Crystal; Symmetry; System; Theory; Theoretical Eg [eV]; experiment
WCuKS4; No. 82; -; HSEsol; 2.28; -
Mn2CdCs2S4; No. 134; -; HSE06; 3.51; -
wulfenite (PbMoO4); I41/a; -; DD-r2SCANH with spin-orbit coupling; 4.22; -
EuRh2Cd2; I4/mmm; -; r2SCAN; 0.00; -
TcAgO4; No. 141; -; HSE06; 3.13; -
Rb2GeBr6; No. 225; -; HSEsol; 1.79; -
AlInN2; P-4m2; -; HSE06@PBE; 2.22; Al0.5In0.5N (alloy, wurtzite, P63mc): optical gap = 2.56 eV (film, sputtered on sapphire, degenerate n-type 10^20-10^21 cm-3, Burstein-Moss shifted)
VLiCl3; No. 194; -; r2SCAN+U+rVV10; 3.34; -
fluorite CdF2; No. 225; +1.5% biaxial strain in the (001) plane; GW (G0W0 from PBE); 5.34; unstrained CdF2 (cubic fluorite, Fm-3m): band gap = 8.0 eV
zinc-blende AlP; F-43m; -1% biaxial strain in the (001) plane; r2SCAN; 1.83; unstrained AlP (F-43m): band gap = 2.45 eV (300 K, indirect absorption edge)
GaP; -; at 0.5 GPa; HSE06@PBE; 2.25; GaP (F-43m) at ambient pressure: band gap = 2.24 eV (300 K)
NH4ICl2; No. 113; -; HSE06; 3.25; -
Co3TiO5; C2/m; -; r2SCAN+U; 1.49; -
wurtzite CdS; -; at 3 GPa; HSE06@PBE; 2.23; CdS (greenockite, P63mc) at ambient pressure: band gap = 2.4 eV
MoWN2; No. 187; -; r2SCAN+SOC; 0.00; -
RhRb3H6; No. 225; -; HSE06; 4.56; -
CaK2GeCl6; No. 225; -; HSE06; 4.67; -
Ta; No. 229; at 4.5 GPa; r2SCAN; 0.00; Ta (Im-3m) at ambient pressure: band gap = 0 eV (a metal, no gap)
ZnRu2Zr; No. 225; -; r2SCAN+rVV10; 0.00; -
BeB2S4; No. 82; -; GW (G0W0 from r2SCAN); 3.80; -
Mg5Fe2H12; Cm; -; HSE06; 1.30; -
TiLi2SiO5; No. 31; -; r2SCAN; 3.84; -
Cu2TlF7; No. 74; -; r2SCAN+rVV10; 0.72; -
GaYS3; No. 160; -; G0W0 with spin-orbit coupling; 2.20; -